Laboratory data

GaAs (zincblende, F-43m, Z = 4) | experimental | volume of the unit cell 180.7 Å³
BaCo2Ge2 (I4/mmm, Z = 2) | experimental | volume of the unit cell 197.1 Å³
Cu2In (NiAs type, P63/mmc, 6 atoms per cell) | experimental | volume of the unit cell 82.74 Å³
U3Si2 (ε, tetragonal, P4/mbm, Z = 2) | experimental | volume of the unit cell 209.5 Å³
RbBr (Fm-3m, 8 atoms per cell) | experimental | volume of the unit cell 328.5 Å³
LaH2 (fluorite, Fm-3m, Z = 4) | experimental | volume of the unit cell 181.6 Å³
NaUO3 (Pnma, Z = 4, diffraction) | experimental | volume of the unit cell 282.3 Å³
HgBa2Ca3Cu4O10 (P4/mmm, Z = 1, oxygen content 10+δ) | experimental | volume of the unit cell 282.3 Å³
Nd2O3 (Mn2O3 type, Ia-3, Z = 16, low-temperature form) | experimental | volume of the unit cell 1349 Å³
Gd (hcp, P63/mmc, 2 atoms per cell) | experimental | volume of the unit cell 65.14 Å³
DyMnO3 (orthorhombic perovskite, Pnma, Z = 4, 2.4 K, Pbnm setting, single crystal neutron diffraction) | experimental | volume of the unit cell 225.8 Å³
BeLiP (anti-PbFCl type, P4/nmm, Z = 2) | experimental | volume of the unit cell 78.91 Å³